Computed values

CuIr6Ru (P4/mmm, no. 123) / r2SCAN meta-GGA / V/N: 13.9 Å³/atom
FeLaSi3 (I4mm, no. 107), uniaxial strain ε = -3% along [110] / MS-PBEl / V/N: 16.5 Å³/atom
Y3CuO6 (P-1) / r2SCAN meta-GGA / V/N: 12.9 Å³/atom
Ga2PtLaGe (I4mm, no. 107) / r2SCAN meta-GGA / V/N: 20.1 Å³/atom
YLi5O4 (P2/m, no. 10) / r2SCAN meta-GGA / V/N: 9.7 Å³/atom
Rh4Cr3 (I4/mmm, no. 139), (001) biaxial strain, ε = +1.5% / DFT (PBEsol) / V/N: 12.8 Å³/atom
HfCu2In (Fm-3m) / rMS-RPBEl / V/N: 16.0 Å³/atom
IrPdBa2O6 (C2/m, no. 12) / r2SCAN meta-GGA / V/N: 15.0 Å³/atom
CsGdMgTe3 (Cmcm) / r2SCAN meta-GGA / V/N: 38.9 Å³/atom
Cu2Pd2P (Ccc2, no. 37) / r2SCAN meta-GGA / V/N: 13.6 Å³/atom
La2GeTe (Pmmn, no. 59) / r²SCAN+rVV10 / V/N: 32.5 Å³/atom
Pt2MoW (I4/mmm, no. 139) / r2SCAN meta-GGA / V/N: 15.2 Å³/atom
TiHfSi (P4/nmm, no. 129), uniaxial strain ε = +2.4% along [110] / MACE-MPA-0 (machine-learned potential) / V/N: 17.4 Å³/atom
SnGe3SeTe3 (Pm, no. 6) / r²SCAN+rVV10 / V/N: 28.3 Å³/atom
Ta3B2 (P4/mbm, no. 127) / SOGGA / V/N: 12.3 Å³/atom
V4Mo (R-3m) / r²SCAN+SOC / V/N: 13.7 Å³/atom
Heusler FeCo2Si, uniaxial strain ε = -1.2% along [001] / HSE06 hybrid DFT / V/N: 11.0 Å³/atom
Al3Cu2Ti (P4/mmm, no. 123) / PET-OMat-S (machine-learned potential) / V/N: 14.2 Å³/atom
Ga2AlBAs4 (P3m1) / PET-OMat-S (machine-learned potential) / V/N: 21.2 Å³/atom
LaSiBO5 (P31) / r2SCAN meta-GGA / V/N: 11.5 Å³/atom; vs experimental value: volume = 11.33 Å³/atom (diffraction)
Rb4Pd (P-3m1) / r2SCAN meta-GGA / V/N: 67.8 Å³/atom
BeSnAsP (I212121) / r2SCAN meta-GGA / V/N: 21.0 Å³/atom
W3VS7Te (P3m1, no. 156) / HSE06+D3(BJ) / V/N: 17.4 Å³/atom
LiSrTeF (P4/nmm, no. 129) / r2SCAN meta-GGA / V/N: 22.1 Å³/atom